{"compound": "IrCaNaH6", "space_group": "F-43m", "system": "at 300 K", "method": "r2SCAN", "v_median of heat-carrying phonons [km/s]": 2.3}
{"compound": "ordered Sn0.25Ge0.125Si0.625", "space_group": "P3m1", "system": "+0.8% biaxial strain in the (0001) plane", "method": "HSE06", "remark": "without LO-TO splitting", "highest-frequency Γ mode without LO–TO splitting [cm^-1]": 467}
{"compound": "AuPd3Y2Si4", "space_group": "P-4m2", "method": "r2SCAN", "L* value": 75, "a* value": 1, "CIELAB b* (+ yellow, − blue)": 6, "chroma in the CIE L*a*b* colour space": 6}
{"compound": "P-3m1 Ge2Sb2Te5(0001) covered by P-3m1 Sb2Te(0001)", "method": "r²SCAN+rVV10 with HSE06 band edges", "remark": "this method failed a lab check: a barrier's change between two metals on one substrate", "electron barrier height [eV]": -0.0880, "hole barrier height [eV]": 0.421}
{"compound": "IrRhGe4", "space_group": "C2/c", "method": "r2SCAN", "ε1 at 633 nm": -8.5, "imaginary dielectric function ε2(633 nm)": 15}
{"compound": "SnGaRu2", "space_group": "Fm-3m", "method": "r2SCAN", "450 nm reflectance [%]": 44, "550 nm reflectance [%]": 48, "633 nm reflectance [%]": 40, "650 nm reflectance [%]": 39}
{"compound": "Al3AgMg2", "space_group": "R-3m", "method": "r2SCAN", "shear elastic modulus [GPa]": 27.5, "Young's modulus [GPa]": 73.3, "Poisson's ratio (μ)": 0.33, "calculated density [g/cm^3]": 3.61, "bulk modulus (K) [GPa]": 73.5, "universal anisotropy index (5G_V/GR + KV/KR − 6)": 0.25}
{"compound": "Sr2CN2F2 (11-20)", "space_group": "P-3m1", "system": "4.0 Å film", "method": "HSE06", "⟨dNN⟩ [angstrom]": 1.879, "height difference between the highest and lowest nuclei in the film [angstrom]": 2.128, "shortest interatomic distance d_min [angstrom]": 1.224}
{"compound": "β-Sn", "system": "+0.5% uniaxial strain along [001]", "method": "r2SCAN", "lowest optical phonon frequency at Γ (imaginary shown as negative) [cm^-1]": 49.29}
{"compound": "Cr7C3", "space_group": "Pnma", "experiment": "formation enthalpy = -149.2 kJ/mol (298 K, adiabatic oxygen combustion calorimetry)", "method": "PBEsol", "enthalpy of formation [eV atom⁻¹]": -0.19}
{"compound": "AgBSe2", "space_group": "P-1", "method": "HSE06 with spin–orbit coupling", "undoped Seebeck coefficient α at 900 K (scattering rate ∝ DOS) [μV K⁻¹]": -702}
{"compound": "FeMn3Sr6O14", "space_group": "Amm2", "method": "r²SCAN+U", "elastic tensor component C44 [GPa]": 80.4, "elastic tensor component C55 [GPa]": 80.4, "elastic tensor component C66 [GPa]": 88.8}
{"compound": "Ir2Mg5La", "space_group": "Immm", "method": "r2SCAN", "elastic tensor component C44 [GPa]": 17.4, "elastic tensor component C55 [GPa]": 29.7, "elastic tensor component C66 [GPa]": 51.6}
{"compound": "Sn3CuHf5 (10-10)", "space_group": "P63/mcm", "method": "PBEsol", "specific surface energy [J/m2]": 1.57}
{"compound": "BiPd7P2", "space_group": "I4/mmm", "method": "r2SCAN", "calculated bandgap [eV]": 0.00}
{"compound": "ordered In0.5Ga0.5P0.25Sb0.25As0.5", "space_group": "Pm", "method": "r2SCAN", "lowest optical phonon frequency at Γ (imaginary shown as negative) [cm^-1]": 54.11}
{"compound": "Fd-3m C(100) on top of P21/c Ba2TiO4(10-1)", "method": "r²SCAN+rVV10", "minimum distance across the interface d_min [angstrom]": 1.24}
{"compound": "PtAu3Zn8", "space_group": "Fmmm", "method": "r2SCAN", "shear elastic modulus [GPa]": 12.6, "Young's modulus [GPa]": 35.7, "Poisson's ratio (μ)": 0.42, "calculated density [g/cm^3]": 10.5, "bulk modulus (K) [GPa]": 43.4, "universal anisotropy index (5G_V/GR + KV/KR − 6)": 4.5}
{"compound": "Nb2ZrC3", "space_group": "P-3m1", "method": "r2SCAN", "elongation of the Wulff shape": 1, "equilibrium crystal shape (ECS) flatness": 1, "largest {hkl} Wulff area fraction [%]": 100, "weighted surface energy of the Wulff shape [J/m2]": 1.60, "5 nm particle formation energy [eV atom⁻¹]": -0.601, "sphericity Ψ of the equilibrium particle shape": 0.81}
{"compound": "AlIr2Zr2", "space_group": "Immm", "method": "r2SCAN", "plasma frequency ωp [eV]": 4.37, "square root of the mean-square Fermi velocity [×10⁵ m/s]": 4.38, "electrical resistivity times electron MFP [×10⁻¹⁶ Ω m²]": 12.5, "ωp,min [eV]": 3.29, "maximum Drude plasma frequency [eV]": 5.27, "figure of merit ρλ along the optimal transport axis [×10⁻¹⁶ Ω m²]": 9.12}
{"compound": "SrC8", "space_group": "Fddd", "method": "r2SCAN", "electronic density of states at the Fermi level N(EF) [per eV per atom]": 0.19}
{"compound": "BiAlCo2Nb2", "space_group": "I-42d", "method": "r²SCAN with spin–orbit coupling", "r²SCAN energy gap with spin-orbit interaction [eV]": 0.98}
{"compound": "AmK2F7", "space_group": "C2/c", "method": "r2SCAN", "energy above hull (E_hull) [meV/atom]": 18, "crystal binding energy relative to isolated atoms [eV atom⁻¹]": 4.13, "calculated density [g/cm^3]": 5.09, "formation energy E_f calculated with spin–orbit coupling (SOC) [eV atom⁻¹]": -3.185}
{"compound": "Mn2N", "space_group": "P63/mmc", "method": "HSE06", "lowest optical phonon frequency at Γ (imaginary shown as negative) [cm^-1]": 168.6}